| compound | symmetry | system | expt. | method | remark | result |
|---|---|---|---|---|---|---|
| monoclinic KGdSiS4 | P21, #4 | - | - | r2SCAN+rVV10 | - | enthalpy of formation -1.64 eV per atom |
| tetragonal SrNbNO2 | P4mm, #99 | - | - | vdW-DF | - | cell volume per atom 15.0 Å³/atom |
| orthorhombic InGaN2 | Pmc21, #26 | gallium on the indium site, in equilibrium with the host's decomposition products | - | r2SCAN with HSE06 band edges | - | ΔH_f (E_F = E_VBM + E_g/2) 0.12 eV |
| hexagonal NiPdSi | P-62m, #189 | - | - | DFT (r2SCAN) | - | unscreened free-carrier plasma energy ħω_p 3.75 eV; minimum principal-axis bare plasma energy ħω_p,min 3.59 eV; position of the lowest plasmon resonance 18.43 eV; plasmonic quality factor −ε_1/ε_2 at 633 nm 0.16; total solar absorptance of an opaque surface 45 %; T_vis of a 10 nm film 27 % |
| hexagonal LaMgGa4 | P6/mmm, #191 | - | - | DFT (r2SCAN) | - | number of 4p electrons per gallium atom in filled states 2.2; Ga 4p-band center vs. E_F (occupied states) -3.23 eV |
| a-SiO2/largely crystalline HfO2 with a mixed GdO_x–RaO_x layer (75% Gd, 25% Ra) | - | - | - | DFT (r2SCAN) | a learned potential made the glass | threshold-voltage change (ΔV_TH) -0.665 V; added stack thickness Δt 2.961 angstrom; formation energy per cation from the crystalline oxide -0.449 eV |
| orthorhombic tungsten ditelluride | Pmn21, #31 | - | WTe2 (1T' monolayer, Pmn21): band gap 0.06 eV (monolayer, film, doped, ARPES) | OFR2 | - | calculated VBM–CBM gap 0.00 eV |
| tetragonal NaAuZn2Sn | I4mm, #107 | - | - | SevenNet-l3i5 (machine-learned potential) | - | lowest zone-center optical phonon frequency (negative if imaginary) 36.40 cm^-1 |